K2Sn2Se5 (space group C2/c) / r2SCAN+rVV10 (remark: without LO-TO splitting) / highest zone-center phonon 247 cm-1
rutile-type zirconium dioxide (space group #136) / DFT-r2SCAN (remark: without LO-TO splitting) / highest zone-center phonon 779 cm-1 [experiment: ZrO2 (monoclinic, P21/c): highest zone-centre phonon = 753 cm⁻¹ (powder, Raman spectroscopy)]
CdHgSe2 (space group #8), biaxially strained by +1.5% in the (001) plane, cell otherwise fixed / Stillinger-Weber (force field) (remark: without LO-TO splitting) / highest zone-center phonon 240 cm-1
YAgOS (space group #54) / DFT-r2SCAN (remark: has imaginary modes; without LO-TO splitting) / highest zone-center phonon 613 cm-1
Zr2Nb2VN5 (space group P3m1) / PET-OMAD-S (machine-learned potential) (remark: without LO-TO splitting) / highest zone-center phonon 626 cm-1
coesite (SiO2) (space group C2/c), -0.5% biaxial strain in the (010) plane / DFT-PBEsol (remark: without LO-TO splitting) / highest zone-center phonon 1199 cm-1 [experiment: unstrained SiO2 (rutile (stishovite), P42/mnm): highest zone-centre phonon = 967 cm⁻¹ (Raman scattering)]
Ca2InMoO6 (space group #14) / r2SCAN+U (remark: without LO-TO splitting) / highest zone-center phonon 764 cm-1
ScPt2Ga (space group #123) / PET-OMAD-S (machine-learned potential) (remark: without LO-TO splitting) / highest zone-center phonon 293 cm-1
W2AuPd3 (space group #25), +0.8% strain applied along the [001] axis / DFT-PBEsol (remark: without LO-TO splitting) / highest zone-center phonon 216 cm-1
ZrPt (space group Pmma) / PET-OMat-S (machine-learned potential) (remark: without LO-TO splitting) / highest zone-center phonon 191 cm-1
BiInO3 (bismuth indate) (space group #62) / DFT-r2SCAN (remark: without LO-TO splitting) / highest zone-center phonon 566 cm-1
TiNi2Si2 (space group #139) / DFT-r2SCAN (remark: without LO-TO splitting) / highest zone-center phonon 554 cm-1
Mg5ZnS2Te4 (space group P3m1) / DFT-PBEsol (remark: without LO-TO splitting) / highest zone-center phonon 367 cm-1
KBe2B3O7 (space group #15) / DFT-r2SCAN (remark: without LO-TO splitting) / highest zone-center phonon 1493 cm-1
Ti4Si2CN (space group #164) / PET-MAD-S 1.6 (machine-learned potential) (remark: without LO-TO splitting) / highest zone-center phonon 601 cm-1
As2TeSe2 (space group C2/m) / r2SCAN+rVV10 (remark: without LO-TO splitting) / highest zone-center phonon 241 cm-1
Al3PAs2 (space group #156) / SevenNet-l3i5 (machine-learned potential) (remark: without LO-TO splitting) / highest zone-center phonon 406 cm-1
Mg2PtRhCu4 (space group #139) / DFT-r2SCAN (remark: without LO-TO splitting) / highest zone-center phonon 333 cm-1
Zn5CdTe6 (space group #157) / DFT-r2SCAN (remark: without LO-TO splitting) / highest zone-center phonon 182 cm-1
KLi2AsS4 (space group #121) / DFT-r2SCAN (remark: without LO-TO splitting) / highest zone-center phonon 412 cm-1
YAlSi2O7 (space group #5) / DFT-PBEsol (remark: without LO-TO splitting) / highest zone-center phonon 971 cm-1
Co2PdPt5 (space group I4/mmm), +1.2% uniaxial strain along [001] / DFT-PBEsol (remark: without LO-TO splitting) / highest zone-center phonon 241 cm-1
Ca2MoO5 (space group #5) / PET-OMAD-S (machine-learned potential) (remark: without LO-TO splitting) / highest zone-center phonon 789 cm-1
SrCa3Cu (space group #221) / DFT-PBEsol (remark: without LO-TO splitting) / highest zone-center phonon 204 cm-1
Cs2TeO4 (cesium tellurate) (space group #139) / DFT-HSE06 (remark: without LO-TO splitting) / highest zone-center phonon 764 cm-1
Cs2NbF6 (space group #164) / DFT-r2SCAN (remark: without LO-TO splitting) / highest zone-center phonon 580 cm-1
HfNbPd (space group #129) / MACE-MPA-0 (machine-learned potential) (remark: without LO-TO splitting) / highest zone-center phonon 177 cm-1
TaPd2 (space group Immm), -0.75% uniaxial strain along [001] / PET-OMat-S (machine-learned potential) (remark: without LO-TO splitting) / highest zone-center phonon 201 cm-1
RbMg4As3 (space group #123) / DFT-PBEsol (remark: without LO-TO splitting) / highest zone-center phonon 308 cm-1
Mg5Y (space group Cmmm), +2.4% shear strain between [001] and [100] / HSE12s (remark: without LO-TO splitting) / highest zone-center phonon 237 cm-1
Mg2InGa3O8 (space group #166) / DFT-PBEsol (remark: without LO-TO splitting) / highest zone-center phonon 650 cm-1
Rb2NaSbSe2S2 (space group #42) / r2SCAN+rVV10 (remark: without LO-TO splitting) / highest zone-center phonon 355 cm-1